{"compound": "ordered In0.5Al0.5As0.5P0.5", "space_group": "P222_1", "method": "PET-MAD-S 1.6 (machine-learned potential)", "lowest zone-center optical phonon frequency (negative if imaginary) [cm-1]": 62.06}
{"compound": "Dy2TiO5", "space_group": "Pnma", "system": "T = 300 K", "method": "DFT-r2SCAN", "frequency ω at which the normalized cumulative κL of 100 nm grains reaches 50% [cm-1]": 75, "frequency ω at which the normalized cumulative κL of 100 nm grains reaches 90% [cm-1]": 274}
{"compound": "largely disordered Pb gate on Al2O3, with 7 O/nm² at the interface", "method": "r2SCAN with HSE06 band edges", "remark": "a learned potential made the glass; doubtful", "p-SBH [eV]": 3.259}
{"compound": "AgPbAsTe3", "space_group": "P21/m", "method": "r2SCAN+rVV10", "E_f [eV per atom]": -0.14}
{"compound": "Ni2CrSe6", "space_group": "C2/m", "method": "DFT-HSE06", "calculated band gap Eg [eV]": 0.00}
{"compound": "In2Ga4Te5Se", "space_group": "Cm", "system": "2D sheet, 1-layer slab", "method": "rVV10", "direction-averaged hole mass mh (harmonic mean) [m_e]": 0.339}
{"compound": "cubic CuS2(100) on a cubic NaCl(100) substrate", "method": "r2SCAN+rVV10 with HSE06 band edges", "remark": "this method failed a lab check: a barrier's change between two metals on one substrate", "n-SBH [eV]": 4.11, "p-SBH [eV]": 2.57}
{"compound": "Sc4Ni2Zn5", "space_group": "P2/m", "method": "DFT-r2SCAN", "L*": 78, "a* (CIELAB colour)": 4, "b*": 5, "CIELAB chroma C*": 7}
{"compound": "C6H28N6S6Ge2", "space_group": "P-1", "system": "in the C6H28N6S6Sn2 lattice", "method": "DD-r2SCANH", "calculated lowest direct band-gap energy E_dir [eV]": 5.088}
{"compound": "SrAu2P4", "space_group": "Fddd", "method": "HSE06 with spin–orbit coupling", "intrinsic Seebeck coefficient at 300 K [μV/K]": 150, "intrinsic Seebeck coefficient at 600 K [μV/K]": 100, "intrinsic Seebeck coefficient at 900 K [μV/K]": 81}
{"compound": "CuZn2In", "space_group": "P2_1/m", "method": "DFT-r2SCAN", "wavelength at the reflectance minimum [nm]": 670, "reflectivity at the dip [%]": 78}
{"compound": "Ca2TiO4", "space_group": "Pnma", "system": "F incorporated on the O sublattice, 8d (0.16, 0.54, 0.28), at the defect's most favourable chemical potentials", "method": "r2SCAN with HSE06 band edges", "formation energy ΔEf with the Fermi level at the center of the bandgap [eV]": -0.26}
{"compound": "Cu5AuGe2", "space_group": "I4/mmm", "method": "DFT-r2SCAN", "Bader volume averaged over Cu sites [Å³]": 11.8, "Bader volume averaged over Au sites [Å³]": 17.8, "Bader volume averaged over Ge sites [Å³]": 15.2}
{"compound": "Sb2O3", "space_group": "P21/c", "system": "-1.2% biaxial strain in the (010) plane", "observed": "unstrained Sb2O3 (Pccn): highest zone-centre phonon 683.3 cm⁻¹ (powder, Raman)", "method": "HSE06+D3(BJ)", "remark": "without LO-TO splitting", "top zone-centre optical mode [cm-1]": 693}
{"compound": "Hf2Ti3Zn3", "space_group": "Pmmm", "method": "DFT-r2SCAN", "product of resistivity and electron mean free path along the least favourable axis [×10⁻¹⁶ Ω m²]": 36.4}
{"compound": "Sc3Ni", "space_group": "Cmcm", "method": "DFT-PBEsol", "electronic density of states near the Fermi level (within about 0.2 eV) [states/eV per atom]": 1.550}